Compound	Symmetry	Case	experiment	Theory	Remark	Result
monoclinic As2S3(010) with a cubic TaC(100) overlayer	-	-	-	r2SCAN+rVV10	-	minimum interfacial distance 2.58 Å; interface dipole barrier -0.777 eV
La2Ni3 on SiGe(110)	-	-	-	r2SCAN	-	interface energy -1.14 J/m2
Cmcm BaPdS2(110) on R-3m GeSb2Te4(0001)	-	-	-	r2SCAN+rVV10	-	ideal work of separation (W_sep) 0.324 J/m2; minimum interfacial distance 3.26 Å; interface dipole barrier -0.902 eV
Dy6FeSb2	#189	-	-	r2SCAN+rVV10	4f moments left out	relative change in magnetic moment per unit volumetric strain, (dM/M)/(dV/V) 0.74; B 64.8 GPa
HoMnCu4P3	Pnma	-	-	HSE06	4f levels left out	calculated band gap 0.00 eV
C10H18Br2N4S2Sn	#2	-	volume = 11.75 Å³/atom (293 K, diffraction)	MACE-MPA-0+D3(BJ) (machine-learned potential)	-	volume 12.0 Å³ per atom
Bi2GaO6	#136	-	-	r2SCAN	-	enthalpy of formation -1.22 eV per atom
COS	#160	at 3 GPa	-	optB88-vdW	-	reciprocal of the direction-averaged inverse hole effective mass 2.670 mₑ
Cs5AuCl4	I4/mmm	on the lattice of Cs5AuBr4	-	HSE06	-	calculated band gap 3.28 eV
MnBPO4(OH)2	P3121	-	-	r2SCAN+U	-	energy above hull (E_hull) 0.0 meV atom⁻¹; density ρ 3.03 g/cm³
CuMnCr4Se8	F-43m	-	-	r2SCAN	-	square root of the per-axis mean-square displacement (MSD) of Cu at 0 K 0.049 Å; square root of the per-axis mean-square displacement (MSD) of Mn at 0 K 0.046 Å; square root of the per-axis mean-square displacement (MSD) of Cr at 0 K 0.043 Å; square root of the per-axis mean-square displacement (MSD) of Se at 0 K 0.041 Å
Pt5B2	#2	neutral B vacancy defect (Vac_B), 28-atom cell, B-rich	-	r2SCAN	-	defect formation energy 0.94 eV
Ba3SrAu2O	#67	-	-	optB88-vdW	doubtful: it includes the strain energy of another functional's geometry	ΔE vs. Immm order -2.760 meV atom⁻¹
V5Si3B	P63/mcm	-	-	r2SCAN	-	free-carrier plasma energy without interband screening 2.94 eV; minimum unscreened ħω_p over polarizations 2.74 eV; lowest plasmon energy ħω_pl 21.43 eV; plasmonic figure of merit −ε′/ε″ at 633 nm 0.00; solar absorptance αs (opaque) 42 %; visible light transmittance of a 10 nm film 25 %
CoPd3Cu2	P4/mmm	(103) surface, ending in CoPd3Cu2 over CoPd3Cu2	-	r2SCAN	-	surface energy per unit area 1.55 J/m2
Cu2HgSiTe2Se2(111) surface	#42	top layer half a layer of Hg, then Se, from the bulk band edges	-	r2SCAN+rVV10	-	valence band maximum below the vacuum level 4.90 eV